First-principles data

DFT (r2SCAN) gives Ni2ScB2C in I4/mmm a density of states at the Fermi level of 0.54 per eV per atom.

hybrid DFT (HSE06) predicts that Tl2LaRbBr6 in R3 has a computed smallest direct gap of 4.910 eV.

DFT (r2SCAN) predicts that PbGaPtBaGe in Aem2 has a computed band-gap energy of 0.0 eV.

HISS gives NiAs-type SnPt in P63/mmc an average volume per atom of 20 A^3/atom. In the lab, it shows a volume of 19.81 Å³/atom (diffraction).

DFT (r2SCAN) gives Bi4Au3Pd in Pmm2 a L* (CIELAB colour) of 86, a colour parameter a* of 1, a CIELAB b* (+ yellow, − blue) of 4 and a C* (CIELAB color) of 5.

r²SCAN shifted to the HSE06 gap predicts that CaY2O4 in Cmcm has a long-wavelength refractive index of 1.90, an optical dielectric constant of 3.62, a n(589 nm) of 1.93, a static electronic birefringence of 0.062, an optical anisotropy Δn (589 nm) of 0.067 and an Abbe number (νd) of 43.

DFT (r2SCAN) gives a (001) slab of TiZr3Ba4O12 in P4/mmm (outermost layer BaO, subsurface TiO2, from the bulk band edges) a valence band maximum below the vacuum level of 3.4 eV.

DFT (r2SCAN) gives ScY2 in Cm an elastic shear modulus of 29.1 GPa, a Young's modulus of 71.6 GPa, a transverse contraction ratio of 0.23, a D_calc of 4.01 g cm⁻³, a bulk modulus of elasticity of 44.2 GPa and a universal elastic anisotropy index of 0.07.